DFT results

## Zr$_3$CoBi (space group P2$_1$/m)
SG4 results
average volume per atom: 21 Å^3/atom

## V4ZnAl (space group P4/mmm)
r2SCAN meta-GGA results
average volume per atom: 14 Å^3/atom

## SrCa3Ni (space group Pmn21)
r2SCAN+rVV10 results
average volume per atom: 37 Å^3/atom

## HfReSe$_3$Te (space group Pm)
rVV10 results
average volume per atom: 24 Å^3/atom

## Zn3Si (space group P63/mmc)
HSE06 hybrid DFT results
average volume per atom: 16 Å^3/atom

## Pb7TeBr12 (space group R-3)
r2SCAN+rVV10 results
average volume per atom: 38 Å^3/atom

## β-Sn (space group I41/amd)
PBEsol+D3(BJ) results
average volume per atom: 26 Å^3/atom
measured: volume 27.06 Å³/atom (298 K, diffraction)

## platinum manganese (MnPt) (space group P4/mmm)
r2SCAN meta-GGA results
average volume per atom: 15 Å^3/atom
measured: volume 13.79 Å³/atom (diffraction)